Computed values

r²SCAN with HSE06 band edges predicts that the V_Mg defect in HgMg3S4 in P-43m (remark: further charges may be stable) has a charge-state transition level (4+/2+) referenced to the VBM of 0.36 eV, a charge-state transition level (4+/2+) under the CBM of 2.62 eV, a charge-state transition level (2+/0) referenced to the VBM of 1.01 eV, a charge-state transition level (2+/0) under the CBM of 1.97 eV, a charge-state transition level (-/2-) referenced to the VBM of 1.80 eV and a charge-state transition level (-/2-) under the CBM of 1.18 eV.
r²SCAN predicts that RhMgAgCl6 in P-31c has a valence-band separation E_v1 − E_v2 of 0.00 eV.
r²SCAN predicts that Ba2SrF8 in C2/m has a spacing between the uppermost valence band and the next one of like spin of 0.00 eV.
r²SCAN+D3(BJ) gives C4H5N3Se5 in P-1 (remark: without LO-TO splitting) a top zone-centre optical mode of 3481 cm⁻¹.
r²SCAN predicts that Pd2MgO3 in Immm has an electronic DOS in a window of about ±0.4 eV centered on the Fermi energy of 0.450 states/eV per atom and a highest phonon frequency at q = 0 for the cell used in the calculation of 459.4 cm⁻¹.
When YB2C2 (P4/mbm) is measured, the shear modulus is 87 GPa (polycrystal) and the Young's modulus is 207 GPa (polycrystal). r²SCAN gives YB2C2 in Pbam a G of 148 GPa and an elastic modulus (E) of 351 GPa.
r²SCAN gives NpFeRbN3 in P-1 a magnetization M of 0.00 μB per atom.
HSE06 with spin–orbit coupling gives the CdSTe (Te content 25%)–CdSSe (Se content 50%) heterointerface grown on InP(001) a conduction band lineup (CdS0.5Se0.5 measured from CdS0.75Te0.25) of -0.089 eV, a valence band lineup (CdS0.75Te0.25 measured from CdS0.5Se0.5) of 0.391 eV, a theoretical energy gap of CdS0.75Te0.25 of 1.353 eV and a theoretical energy gap of CdS0.5Se0.5 of 1.655 eV.
r²SCAN predicts that TiCu4Te4 in I-42m has an energy above the hull (EAH) of 0.0 meV atom⁻¹, an E_coh per atom of 3.61 eV atom⁻¹, a mass density of 6.31 g/cm3 and a heat of formation with spin-orbit effects included of -0.343 eV atom⁻¹.
r²SCAN+rVV10 predicts that CuYSrTeS2 in Cmcm has an energy above the hull (EAH) of 67 meV atom⁻¹, an E_coh per atom of 4.92 eV atom⁻¹, a mass density of 4.70 g/cm3 and a heat of formation with spin-orbit effects included of -1.735 eV atom⁻¹.
PBEsol gives AgCsS3 in C2/c a cell volume per atom of 26.8 Å³ per atom.
r²SCAN gives RuBi2O6 in P42/mnm a mass density of 8.20 g/cm3, an energy relative to competing phases of 67 meV atom⁻¹, an E_coh per atom of 4.20 eV atom⁻¹ and a density of states at the Fermi energy of 0.21 per eV per atom.
PBEsol predicts that GeSnO4 in Cmmm (remark: without LO-TO splitting) has a top zone-centre optical mode of 773 cm⁻¹.
r²SCAN+rVV10 predicts that a film of cubic La2O3 (110) on cubic CdS (110) has a work of separation W_sep of 1.16 J/m2, a d_min (film–substrate) of 2.17 Å and an interface dipole of -2.46 eV.
r²SCAN+U predicts that NiSr2TeO6 in P21/c (temperature: 600 K) has a phonon thermal conductivity (κ_ph) of 1.4 W m⁻¹ K⁻¹, a lattice thermal conductivity κ_pure of isotopically pure material of 1.4 W m⁻¹ K⁻¹, a κ_lat (grain size 100 nm) of 1.3 W m⁻¹ K⁻¹, a lattice heat diffusivity of 0.43 mm²/s, a volumetric heat capacity at constant volume of 3.12 MJ/(m³ K) and a heat-capacity-weighted mean anharmonic linewidth relative to frequency (%) of 7.0.
r²SCAN gives Mg2TeO5 in C2/c a second-order elastic constant C11 of 203 GPa, a second-order elastic constant C12 of 88.5 GPa, a second-order elastic constant C13 of 97.2 GPa, a second-order elastic constant C22 of 258 GPa, a second-order elastic constant C23 of 82.2 GPa and a second-order elastic constant C33 of 276 GPa.